Compound  Space group  System  Theory  Remark  Result  experiment
hexagonal Ni2In  -  -  r²SCAN  -  density 9.45 g/cm^3; energy above the convex hull of competing phases 138 meV/atom; cohesion energy 3.91 eV atom⁻¹; density of states at the Fermi level 0.49 per eV per atom  -
cubic aluminum antimonide  -  +2.25% axial strain in the [111] direction  LDA  doubtful  electron effective mass 0.16 m_0  unstrained AlSb (F-43m): electron mass 0.39 m_e (300 K)
rock-salt tin monosulfide  Fm-3m, No. 225  -  HSEsol  -  V/N 23.5 Å^3/atom  volume 24.39 Å³/atom (diffraction)
Rb2PdAu2(CN)4  C2/c, No. 15  -  r2SCANh  -  V/N 21.7 Å^3/atom  -
Cs2SrCdBr6  I4/m  -  r2SCAN+rVV10  -  density 4.31 g/cm^3; energy above the convex hull of competing phases 23 meV/atom; cohesion energy 3.25 eV atom⁻¹  -
PbSi2O6  C2, No. 5  -  r2SCAN, of the electrons alone, at long wavelengths  -  n 1.779; n_max − n_min 0.091  -
solid solution of 30 mol% SnSe in SnS, Na-doped at a level of 10^19.6 cm⁻³, after growth at 300 °C with anion share 1  -  -  VASP (PBEsol)  in holes, at the solubility limit  log₁₀(doping limit/cm⁻³) 20.16  -
chalcopyrite BeCN2  -  -  r2SCAN+rVV10  -  theoretical smallest valence-to-conduction band separation at the same k-point 4.31 eV  -
Y3ScGe3  R3c, No. 161  -  r²SCAN  -  rms group velocity of electrons at the Fermi energy 2.63 10⁵ m/s  -
magnesium indium selenide (MgIn2Se4)  I-42m, No. 121  -  r2SCAN+rVV10  -  total magnetic moment per atom 0.00 Bohr magnetons per atom  -
Cs3Mn2Fe4As6  Immm, No. 71  transition: Néel  r2SCAN linear response  -  Weiss temperature from linear-response exchange parameters -2597 K; spin-wave bandwidth (linear response) 237 meV; magnon velocity vm calculated by the linear-response method 58.9 km s⁻¹  -
Li3AlGa2S6  -  two-dimensional crystal  HSE06  -  electron affinity (EA) 3.83 eV  -
CoTeO4  I41md, No. 109  -  HSE06  -  theoretical band-gap energy 0.41 eV  CoTeO4 (dirutile-type monoclinic, P21/c): band gap 2.42 eV (optical absorption spectroscopy)
TlAgTeCl6  P312, No. 149  -  r2SCAN+rVV10  -  V/N 30.3 Å^3/atom  -
NaSrP  P4/nmm, No. 129  -  r2SCAN+rVV10  -  total magnetic moment per atom 0.00 Bohr magnetons per atom  -
RbTlS2  I4/mcm, No. 140  -  r2SCAN+rVV10  -  density 5.34 g/cm^3; energy above the convex hull of competing phases -27 meV/atom; cohesion energy 3.11 eV atom⁻¹  -